DFT results

crystal; symmetry; system; expt.; method; remark; result
Rb₂CaF₄; I4/mmm, no. 139; -; -; r²SCAN; -; "crystal density 3.48 g cm⁻³; energy relative to the most stable decomposition products 6 meV/atom; cohesive energy 4.49 eV atom⁻¹"
Ba₅Se₃Cl₄; R3̄m, no. 166; -; -; r2SCAN+rVV10; -; "crystal density 4.32 g cm⁻³; energy relative to the most stable decomposition products 35 meV/atom; cohesive energy 4.72 eV atom⁻¹"
Zn2SSe; P3m1; -1.2% biaxial strain in the (0001) plane; -; SevenNet-0 (machine-learned potential); -; "total energy per atom referenced to zero strain 2.403 meV/atom; mean in-plane stress (negative in compression) -1.483 GPa"
BaFeBO₄; P6₃, no. 173; -; -; r2SCAN+U; -; crystal density 4.74 g cm⁻³
ScPtIn; P-62m; -; -; r²SCAN; -; "crystal density 10.10 g cm⁻³; energy relative to the most stable decomposition products -27 meV/atom; cohesive energy 5.05 eV atom⁻¹; Fermi-level density of states 0.75 per eV per atom"
TiSnO4; I41md; -; -; HSE; -; theoretical lowest direct bandgap 3.44 eV
MgMoN₂; P6₃/mmc, no. 194; -; volume = 9.68 Å³/atom (298 K, diffraction); PET-MAD-S 1.6 (machine-learned potential); -; mean atomic volume 9.6 A^3/atom
PbSb2O6-type strontium metaantimonate; P3̄1m, no. 162; -; -; GGA-PBEsol; -; "stiffness matrix element C33 102.8 GPa; stiffness matrix element C44 40.83 GPa; Poisson's ratio (Hill) 0.291; longitudinal wave velocity of the polycrystalline aggregate 5.470 km s⁻¹; aggregate shear-wave velocity VS 2.970 km s⁻¹; Debye temperature ΘD from the average sound velocity 403.9 K"
yttrium platinum bismuth (YPtBi); F4̄3m, no. 216; -; -; r²SCAN; -; mean atomic volume 25.1 A^3/atom
YScN₂; P3m1, no. 156; -; -; GGA-PBEsol; without LO-TO splitting; ω_max(Γ) 547 cm^-1
Hf2TiGeO8; I-4; gap: G0W0; -; the Bethe-Salpeter equation (on r2SCAN's bands, from G0W0's gap); -; theoretical optical gap (first bright exciton, based on the G₀W₀ band gap) 4.78 eV
NaTlBa₂Te₄; I4̄2m, no. 121; -; -; r2SCAN+rVV10; -; net magnetic moment μ 0.00 μ_B/atom
silver niobium oxide (AgNbO₃); Pm3̄m, no. 221; -; -; HSE; -; net magnetic moment μ 0.00 μ_B/atom
Cs₂SrBeI₆; Cmc2₁, no. 36; temperature: 300; -; Boltzmann equation in r2SCAN; -; mean fractional phonon linewidth at T = 300 K from r²SCAN Boltzmann transport calculations 8.9 %
dilithium metasilicate (Li₂SiO₃); Cmc2₁, no. 36; -; -; GGA-PBEsol; -; Debye temperature ΘD from the average sound velocity 687.7 K
KNa2CuO2; I4mm; at 12 GPa; -; GGA-PBEsol; -; lowest ω_opt(Γ) (< 0 if imaginary) 127.4 cm^-1